{"formula": "YNb2Ga4", "sg": "I4/mmm, no. 139", "xc": "r2SCAN", "density of states at the Fermi level [per eV per atom]": 0.37}
{"formula": "C15H14N2OS", "sg": "P-1, no. 2", "xc": "r²SCAN+rVV10", "EFG Vzz (O) [×10²¹ V/m²]": -15.3, "EFG asymmetry parameter η at the O site": 0.10, "absolute value of eQV_zz/h at the oxygen nucleus [MHz]": 9.46, "highest-frequency O NQR line [MHz]": 2.83, "EFG Vzz (S) [×10²¹ V/m²]": -19.2, "EFG asymmetry parameter η at the S site": 0.99}
{"formula": "TaVGe", "sg": "P4/nmm, no. 129", "xc": "MACE-MPA-0 (machine-learned potential)", "remark": "doubtful: the cell is unstable against strain in DFT", "arithmetic mean of the Voigt and Reuss shear moduli [GPa]": 81.88, "VRH-averaged elastic modulus E [GPa]": 216.7, "C11 [GPa]": 271.4, "C12 [GPa]": 215.1, "C13 [GPa]": 119.9, "C33 [GPa]": 384.7}
{"formula": "chromatite (CaCrO4)", "case": "hole trapped by its own lattice distortion", "xc": "r2SCAN", "polaron binding energy [eV]": 0.40, "energy level above the valence band maximum [eV]": 1.04, "structural distortion energy ΔE_dist [eV]": 0.64}
{"formula": "RuPS", "sg": "P2_1/c, no. 14", "case": "interstitial hydrogen atom (H_i)", "xc": "HSE06", "(+1/0) donor level above the valence band [eV]": 0.87, "(+1/0) donor level below the conduction band [eV]": 0.36, "(0/-1) acceptor level above the valence band [eV]": 1.04, "(0/-1) acceptor level below the conduction band [eV]": 0.20}
{"formula": "HfZrZn2In", "sg": "Amm2, no. 38", "xc": "r2SCAN", "formation energy per atom [eV/atom]": -0.4}
{"formula": "VMo2NbS8", "sg": "P2/m", "xc": "PBEsol", "formation energy per atom [eV/atom]": -0.8}
{"formula": "Na5MnS4", "sg": "Pmmn, no. 59", "xc": "r2SCAN", "average Bader volume of Na [Å^3]": 10.6, "average Bader volume of Mn [Å^3]": 13.3, "average Bader volume of S [Å^3]": 43.6}
{"formula": "rutile-type ZnF2", "case": "interstitial copper atom (Cu_i), at the chemical potential limit most favorable to the defect", "xc": "r²SCAN with HSE06 band edges", "defect formation energy at the valence band maximum (q = +3) [eV]": -4.93, "defect formation energy at the valence band maximum (q = +2) [eV]": -4.42, "defect formation energy at the valence band maximum (q = +1) [eV]": -1.45, "defect formation energy at the valence band maximum (q = -1) [eV]": 9.73}
{"formula": "Y6PtO12", "sg": "R-3, no. 148", "case": "absolute temperature 600 K", "xc": "r2SCAN", "50% thermal conductivity accumulation frequency [cm-1]": 64, "90% thermal conductivity accumulation frequency [cm-1]": 208}
{"formula": "Sc2S3", "sg": "Fddd, no. 70", "xc": "GW (G0W0@r²SCAN)", "computed minimum direct energy gap [eV]": 2.53, "quasi-particle pole strength at the valence band top": 0.76, "quasiparticle weight at the conduction band minimum": 0.76, "lab value": "optical gap = 2.53 eV (at an unstated temperature, by diffuse reflectance, on a powder)"}
{"formula": "BiVS2", "sg": "P-1, no. 2", "xc": "r2SCAN", "B0 [GPa]": 64}
{"formula": "MgIn", "sg": "I4_1/amd, no. 141", "xc": "r2SCAN", "electron occupation of the 5s subshell per indium atom": 1.5, "indium 5s band centre (filled states only, Fermi level at zero) [eV]": -5.28, "electron occupation of the 5p subshell per indium atom": 2.7, "indium 5p band centre (filled states only, Fermi level at zero) [eV]": -3.02}
{"formula": "W2Se3S", "sg": "P-6m2", "xc": "r²SCAN+SOC", "remark": "The undoped crystal's own electrons and holes change the coefficient by 10 μV/K or more up to 10¹⁸ per cm³ at 600 K and up to 10¹⁹ at 900 K, and the second set's often at heavier doping and lower temperature too. Those values, of which some even have their sign reversed, hang on the gap, and on giving electrons and holes the same relaxation time. r2SCAN usually makes a gap too narrow. HSE06 gives these bands a gap of 0.77 eV", "intrinsic Seebeck coefficient along the a axis at room temperature [uV/K]": -282, "intrinsic Seebeck coefficient along the a axis at 600 K [uV/K]": -132, "intrinsic Seebeck coefficient along the a axis at 900 K [uV/K]": -88}
{"formula": "Na2MoO2S2", "sg": "C2/c, no. 15", "xc": "HSE06", "remark": "doubtful: it relaxed to a cell whose proportions differ from the given one's by over 8%", "lowest zone-centre optic mode frequency (negative when imaginary) [cm-1]": 49.61}
{"formula": "ZrCo6As4", "sg": "P-6m2", "xc": "r2SCAN", "magnetization M [μB/atom]": 0.0}